First-principles data

Calculations on Co1 Fe4 Ni1 (P3m1) with G0W0@PBEsol yield a lifetime of electrons at 2 eV by G0W0 from PBEsol of 2.9 fs, an inelastic mean free path of electrons at 2 eV by G0W0 from PBEsol of 1.0 nm, an inelastic mean free path of electrons at 5 eV by G0W0 from PBEsol of 1.1 nm, a lifetime of holes at 2 eV by G0W0 from PBEsol of 3.8 fs, an inelastic mean free path of holes at 2 eV by G0W0 from PBEsol of 0.5 nm and a ratio of majority to minority electrons' paths at 2 eV by G0W0 from PBEsol of 32.2.
Calculations on Ba1 Sb1 Se3 (P2₁/c) with r2SCAN+rVV10 yield a theoretical band gap of 0.0 eV.
Calculations on MoO(PO4) (Cc) (at 600 K) with r2SCAN+U yield a lattice thermal conductivity within one 100 nm grain (a) of 2.8 W/(m K), a lattice thermal conductivity within one 100 nm grain (b) of 1.5 W/(m K) and a lattice thermal conductivity within one 100 nm grain (c) of 2.5 W/(m K).
With hybrid DFT (HSE06), we obtain for Fe5 Mn2 Pd1 (P4mm) (remark: doubtful: it includes the strain energy of another functional's geometry) a formation energy of 0.2 eV/atom.
Calculations on the (110) surface of HfNb2CN2 (I4mm) (11.1 Å film) with HISS (remark: doubtful: it includes the strain energy of another functional's geometry) yield a surface energy of 1.6 J/m2.
Calculations on Bi1 Ni1 O8 V2 (P3̄m1) with r2SCAN+U yield a Curie temperature of 109 K, a mean field temperature of 338 K, a Curie Weiss temperature of 338 K, a magnon bandwidth of 114 meV, a spin wave stiffness of 88 meV Å² and an exchange stiffness of 0.64 pJ/m.
With DFT (r2SCAN), we obtain for a neutral sulfur vacancy defect in Na2 Pd1 S2 (Cmc2₁) (site 4a at 0 0.22 0.49, S-rich) a unrelaxed formation energy of 2.75 eV and a change of net moment of 0.0 μB.
Measurements on Ge2 Mn1 Na2 Se6 (I4/mcm) find an optical gap of 1.93 eV (an indirect gap, at an unstated temperature, by UV-vis-NIR spectroscopy). Calculations on Ge2 Mn1 Na2 Se6 (I4/mcm) (on the r2SCAN+rVV10 structure) with PBE0 yield a theoretical band gap of 3.0 eV.
Calculations on C₂₀H₃₀F₆FeP (C2/m) with r2SCAN+rVV10 yield an electrons per atom (filled shells, Fe 3d) of 6.6, a band centre from the valence band top (filled shells, Fe 3d) of -1.33 eV, an electrons per atom (filled shells, C 2p) of 3.0, a band centre from the valence band top (filled shells, C 2p) of -5.10 eV, an electrons per atom (filled shells, P 3p) of 0.8 and a band centre from the valence band top (filled shells, P 3p) of -8.42 eV.
Calculations on N2 O3 Zr3 (Cmcm) with DFT (r2SCAN) yield a formation energy of -2.9 eV/atom.
With hybrid DFT (HSE06), we obtain for cobalt thiogallate (I4̄) (spins parallel) a magnetic moment of 0.4 μB/atom.
With DFT (r2SCAN), we obtain for Be1 Ge2 N4 Zn1 (I4̄) (at 300 K) a lattice thermal conductivity within one 100 nm grain (a) of 18 W/(m K), a lattice thermal conductivity within one 100 nm grain (b) of 18 W/(m K) and a lattice thermal conductivity within one 100 nm grain (c) of 18 W/(m K).
Calculations on F5 Fr2 Mo1 O1 (I4mm) with r2SCAN+U shifted to the HSE06 gap yield a refractive index at 589 nm (across c) of 1.58 and a refractive index at 589 nm (along c) of 1.72.
With hybrid DFT (HSE06), we obtain for a neutral Ge vacancy (next to 6 Hf and 3 Ti) in HfTiGe (P31m) (27-atom cell, from the pure elements) (remark: doubtful: it includes the strain energy of another functional's geometry) a formation energy of 4.5 eV.
With r2SCAN+rVV10, we obtain for Al2 Br1 Sr2 (R3̄m) a theoretical band gap of 0.0 eV.
Calculations on fcc Rh(111) grown on monoclinic HfTe₃(001) with r2SCAN+rVV10 yield a work of separation of 1.83 J/m², a shortest distance across of 2.56 Å and a contact potential of 0.180 eV.
With DFT (r2SCAN), we obtain for CaGd4O7 (P-1) an energy above hull of 38 meV/atom, a cohesive energy of 6.77 eV/atom and a density of 7.23 g/cm³.
Calculations on Ag2 S1 Se3 Si1 Sr1 (P1) with r2SCAN and r2SCAN+rVV10 (remark: signs depend on the cell's orientation) yield a Pockels coefficient (r61) of -0.31 pm/V, a Pockels coefficient (r23) of 0.28 pm/V, a Pockels coefficient (r63) of -0.25 pm/V, a Pockels coefficient (r33) of -0.13 pm/V, a Pockels coefficient (r52) of 0.08 pm/V and a Pockels coefficient (r51) of -0.06 pm/V.
Calculations on K2 Li2 Np1 Se4 (C2/m) with r2SCAN+rVV10 yield a distance to the next valence band of its spin of 0.08 eV.
With DFT-PBEsol, we obtain for C1 In1 O1 Y1 (R3̄m) an electron effective mass of 0.23 m_e.
Calculations on electrons in MgGeP2 (P-4m2) with r2SCAN+SOC (remark: The undoped crystal's own electrons and holes change the coefficient by 10 μV/K or more up to 10¹⁸ per cm³ at 600 K and up to 10¹⁹ at 900 K, and the second set's often at heavier doping and lower temperature too. Those values hang on the gap, and on giving electrons and holes the same relaxation time. r2SCAN usually makes a gap too narrow. HSE06 gives these bands a gap of 1.01 eV) yield a highest power factor over relaxation time (with a coefficient of at least 100 microvolt per K, 300 K) of 5.8 ×10¹⁰ W/(m K² s), a highest power factor over relaxation time (with a coefficient of at least 100 microvolt per K, 600 K) of 17 ×10¹⁰ W/(m K² s) and a highest power factor over relaxation time (with a coefficient of at least 100 microvolt per K, 900 K) of 50 ×10¹⁰ W/(m K² s).
Calculations on Y3Mg3RhAl2 (P-62m) with DFT (r2SCAN) yield a reflectance (450 nm) of 45 %, a reflectance (550 nm) of 66 %, a reflectance (633 nm) of 62 % and a reflectance (650 nm) of 62 %.
With DFT (r2SCAN), we obtain for Hf3 Ni2 Zr1 (Fmm2) (remark: metallic, and in good metals electrons carry most of the heat) a bulk over shear modulus of 5.57, a longitudinal sound speed of 3.82 km/s, a transverse sound speed of 1.45 km/s, a mean sound speed of 1.65 km/s, a Debye temperature of 188 K and a minimum lattice thermal conductivity of 0.55 W/(m K).
With DFT-PBEsol, we obtain for Co1 Fe1 Ru4 Sc6 (Pmma) (2 + 2 superlattice) a density of states within about 0.4 eV of the Fermi level of 0.900 states/eV per atom, a spin polarisation near the Fermi level of -26.81 % and a largest spin moment on one atom of 1.809 μB.